Crystal  Space group  Case  measured  Functional  Result
w-boron nitride  #186  pressure: 4 GPa  BN (cubic, F-43m) at ambient pressure: Poisson's ratio = 0.15; BN (w-BN (wurtzite), P63mc) at ambient pressure: Debye temperature = 1460 K; BN (wurtzite, P63mc) at ambient pressure: longitudinal speed of sound = 16000 m/s (orientational average, inelastic X-ray scattering), transverse speed of sound = 11450 m/s (orientational average, inelastic X-ray scattering)  PBEsol  C33 1084 GPa; C44 337.5 GPa; VRH Poisson's ratio 0.129; polycrystalline longitudinal sound velocity 16.21 km/s; polycrystalline shear wave velocity 10.59 km/s; elastic Debye temperature θD 1920 K
ordered W0.5Mo0.5GeSi  #99  -  -  PBEsol  C33 445.0 GPa; C44 182.0 GPa; direction-averaged ωp 2.512 eV; in-plane Drude plasma frequency 2.314 eV; Drude ħω_p (c-axis component) 2.868 eV; product of resistivity and electron mean free path, averaged over directions 47.97 10⁻¹⁶ Ω m²
rhombohedral germanium monotelluride  -  pressure: 2 GPa  GeTe (R3m) at ambient pressure: Poisson's ratio = 0.27 (resonant ultrasound spectroscopy at room temperature), longitudinal speed of sound = 3.3 km/s (polycrystal, resonant ultrasound spectroscopy), transverse speed of sound = 1.8 km/s (polycrystal, resonant ultrasound spectroscopy); GeTe (trigonal, distorted NaCl, R3m) at ambient pressure: Debye temperature = 205 K (calorimetric, three-dimensional Debye fit, 50 K to room temperature)  PBEsol  C33 74.66 GPa; C44 56.00 GPa; VRH Poisson's ratio 0.207; polycrystalline longitudinal sound velocity 4.069 km/s; polycrystalline shear wave velocity 2.474 km/s; elastic Debye temperature θD 277.8 K
alpha-alane (aluminium hydride)  -  -  -  LDA  C33 129.7 GPa; C44 60.47 GPa; VRH Poisson's ratio 0.075; polycrystalline longitudinal sound velocity 8.242 km/s; polycrystalline shear wave velocity 5.585 km/s; elastic Debye temperature θD 915.7 K